Simulation summary

| Formula | Symmetry | Theory | Volume [Å³/atom] | measured |
|---|---|---|---|---|
| NbMo | P4/nmm | r2SCAN | 17 | - |
| C37H18Cl12O6P2 | R3, #146 | r2SCAN+rVV10 | 13 | - |
| Co1 Ge2 | Fm-3m, #225 | r2SCAN | 15 | - |
| P2 W1 | C2/m, #12 | PBEsol | 14 | volume = 14.60 Å³/atom (diffraction) |
| Pd1 Se2 | C2/m, #12 | r2SCAN | 21 | Pd1 Se2 (Pbca): volume = 21.20 Å³/atom (diffraction) |
| Ba1 Se3 | P-421m, #113 | PET-MAD-S 1.6 (machine-learned potential) | 29 | volume = 28.15 Å³/atom (diffraction) |
| Cs2 H2 S1 | C2/c, #15 | PET-MAD-S 1.6 (machine-learned potential) | 28 | - |
| Mo2Rh2Pt5 | C2/m | PBEsol | 15 | - |
| Ge2 Si1 | P3m1, #156 | PET-OMat-S (machine-learned potential) | 23 | - |
| Ga2 In3 N8 Sc3 | P2/m, #10 | PBEsol | 11 | - |
| S4 Te1 Zr1 | C2/m, #12 | r2SCAN+rVV10 | 24 | - |
| H6 Li2 O6 Pd1 | P-3, #147 | r2SCAN+rVV10 | 7 | - |